{"formula": "Cl6NaTiV", "sg": "No. 15", "xc": "r2SCAN+U", "EFG Vzz (Na) [×10²¹ V/m²]": -0.26, "sodium electric field gradient (EFG) asymmetry parameter": 0.40, "magnitude of the Na quadrupole coupling constant [MHz]": 0.645, "frequency of the uppermost Na NQR line [MHz]": 0.331, "EFG Vzz (Ti) [×10²¹ V/m²]": 8.81, "titanium electric field gradient (EFG) asymmetry parameter": 0.09}
{"formula": "CaO6TaU", "sg": "No. 163", "xc": "r2SCAN+U", "energy above the convex hull [meV per atom]": 65, "mass density [g/cc]": 7.15}
{"formula": "AuBa2Ga3Pd4", "sg": "No. 115", "xc": "r2SCAN", "N(EF) with SOC [per eV per atom]": 0.45}
{"formula": "O14P4Sn3", "sg": "No. 14", "xc": "HSE06", "calculated smallest direct gap [eV]": 4.98, "calculated band gap in the presence of spin-orbit coupling [eV]": 4.92, "mass density [g/cc]": 3.70, "decomposition energy ΔEd (compound minus competing phases) [meV per atom]": 35}
{"formula": "rock-salt strontium oxide", "experiment": "band gap 5.8 eV", "xc": "an optimally tuned hybrid with spin-orbit coupling", "calculated band gap Eg [eV]": 5.73}
{"formula": "RhRuSc2", "sg": "No. 225", "xc": "r2SCAN", "average Bader charge of Sc [e]": 1.52, "average Bader charge of Ru [e]": -1.48, "average Bader charge of Rh [e]": -1.57}
{"formula": "Ni5Si2", "sg": "Cccm", "xc": "PBEsol", "Debye temperature derived from elastic moduli [K]": 396.3}
{"formula": "IrK4S4", "sg": "No. 12", "xc": "PBEsol+SOC", "remark": "not the ground state", "net magnetic moment μ [μB/atom]": 0.30}
{"formula": "TaV5C4", "sg": "C2/m", "case": "(11-1) surface", "xc": "r2SCAN", "work function φ [eV]": 3.64}
{"formula": "AsSY", "sg": "No. 139", "xc": "r2SCAN", "formation energy per atom [eV per atom]": -1.77}
{"formula": "Sc4As3S", "sg": "Cmmm", "xc": "r2SCAN", "ρ(300 K) [μΩ cm]": 17.0}
{"formula": "BaTa2O6", "sg": "P-31m", "xc": "r2SCAN+rVV10", "net magnetic moment μ [μB/atom]": 0.00}
{"formula": "AsLa3O3", "sg": "No. 148", "xc": "HSE06", "calculated smallest direct gap [eV]": 1.48, "calculated band gap in the presence of spin-orbit coupling [eV]": 1.21}
{"formula": "P2Te2O9", "sg": "Cc", "experiment": "size of the birefringence 0.1061 (at 1013.98 nm, from measured refractive indices)", "xc": "r2SCAN", "optical dielectric constant": 3.65, "phonon contribution to the static permittivity": 11.5, "refr. index": 1.91, "birefringence Δn": 0.106, "normal-incidence reflectance below the band gap": 0.098, "electronic polarizability [Å³ per formula unit]": 19.2}
{"formula": "Hf4MnNiP2", "sg": "No. 6", "xc": "r2SCAN", "EFG Vzz (Mn) [×10²¹ V/m²]": 4.41, "manganese electric field gradient (EFG) asymmetry parameter": 0.31, "magnitude of the Mn quadrupole coupling constant [MHz]": 35.2, "frequency of the uppermost Mn NQR line [MHz]": 10.4, "EFG Vzz (Ni) [×10²¹ V/m²]": 2.93, "nickel electric field gradient (EFG) asymmetry parameter": 0.84}
{"formula": "I6Li2PbSr", "sg": "No. 146", "xc": "r2SCAN+rVV10", "mean atomic volume [A^3/atom]": 37.1}
{"formula": "C9H11ClN4", "sg": "No. 2", "xc": "r2SCAN+rVV10", "effective hole mass 9° away from the [1−11] direction [m0]": 9.0, "mh* (23° from b*) [m0]": 10}
{"formula": "beryllium orthovanadate", "sg": "No. 146", "xc": "r2SCAN", "mass density [g/cc]": 3.07, "decomposition energy ΔEd (compound minus competing phases) [meV per atom]": 42, "atomisation energy per atom [eV per atom]": 6.01}
{"formula": "Ba2In6Sn", "sg": "No. 164", "xc": "r2SCAN", "interband part of Im ε(ω) at a photon energy of 0.5 eV": 114, "interband part of Im ε(ω) at a photon energy of 0.75 eV": 52, "interband part of Im ε(ω) at a photon energy of 1 eV": 46, "interband part of Im ε(ω) at a photon energy of 1.25 eV": 43, "interband part of Im ε(ω) at a photon energy of 1.5 eV": 33, "interband part of Im ε(ω) at a photon energy of 2 eV": 19}
{"formula": "Co3InMn2", "sg": "No. 164", "xc": "r2SCAN", "remark": "doubtful: it includes the strain energy of another functional's geometry", "formation energy per atom [eV per atom]": 0.00}
{"formula": "AgIn2SbTe2", "sg": "No. 36", "xc": "r2SCAN+rVV10", "occupied Te 5p band centre relative to the VBM [eV]": -3.30}
{"formula": "Mg2NiO8Ta2", "sg": "No. 15", "case": "at T = 300 K", "xc": "r2SCAN+U", "lattice thermal conductivity along the a axis [W/m·K]": 4.9, "κph ∥ b [W/m·K]": 5.1, "LTC along the c-axis [W/m·K]": 6.5}
{"formula": "GeH6K2O6", "sg": "No. 148", "xc": "PBEsol", "K0 [GPa]": 42}
{"formula": "Sc8OsAg2", "sg": "C2/m", "xc": "r2SCAN", "Sc-3d N(EF) per eV per Sc atom": 0.30, "Os-5d N(EF) per eV per Os atom": 0.053, "Ag-4d N(EF) per eV per Ag atom": 0.024}
{"formula": "CsS4ScSi", "sg": "No. 11", "xc": "HSE06", "calculated band gap Eg [eV]": 3.00}
{"formula": "AuBa2Pt", "sg": "No. 225", "xc": "r2SCAN", "5p orbital population per Ba atom (occupied states)": 6.0, "occupied Ba 5p band center relative to the Fermi level [eV]": -14.15, "5d orbital population per Pt atom (occupied states)": 9.5, "occupied Pt 5d band center relative to the Fermi level [eV]": -2.56, "5d orbital population per Au atom (occupied states)": 9.8, "occupied Au 5d band center relative to the Fermi level [eV]": -4.78}
{"formula": "Ga3Sn", "sg": "No. 139", "xc": "r2SCAN", "plasma frequency [eV]": 11.04, "vF,rms [×10⁵ m/s]": 15.5, "figure of merit ρ0λ [×10⁻¹⁶ Ω m²]": 6.56, "smallest intraband plasma frequency [eV]": 11.02, "maximum plasma frequency [eV]": 11.09, "ρλ product along the best axis [×10⁻¹⁶ Ω m²]": 6.50}
{"formula": "H2INa3", "sg": "No. 71", "xc": "r2SCAN", "hole effective mass along b [m0]": 1.2, "hole effective mass along [100] [m0]": 2.2, "effective hole mass along the crystallographic c axis [m0]": 4.0}
{"formula": "olivine-type GeMg2S4", "case": "hole carriers", "xc": "HSE06 with spin–orbit coupling", "maximum power factor per unit relaxation time (PF/τ) at 300 K [×10¹⁰ W/(m K² s)]": 12, "maximum power factor per unit relaxation time (PF/τ) at 600 K [×10¹⁰ W/(m K² s)]": 27, "maximum power factor per unit relaxation time (PF/τ) at 900 K [×10¹⁰ W/(m K² s)]": 35}
{"formula": "GeO9PPr3", "sg": "No. 14", "xc": "r2SCAN", "stiffness matrix element C46 [GPa]": -4.1}
{"formula": "amorphous Hf14Zr10Ti9.3O66.7", "xc": "r2SCAN+rVV10", "remark": "a learned potential made the glass", "ρ [g/cc]": 6.894, "elastic modulus (E) [GPa]": 143.263, "mean cation coordination number": 6.380, "average bond length [Å]": 2.079, "ΔEf [eV per atom]": -3.587}
{"formula": "SnGeSi2", "sg": "I-42d", "xc": "r2SCAN", "basal-plane hole effective mass [m0]": 0.27, "effective hole mass along the crystallographic c axis [m0]": 0.26}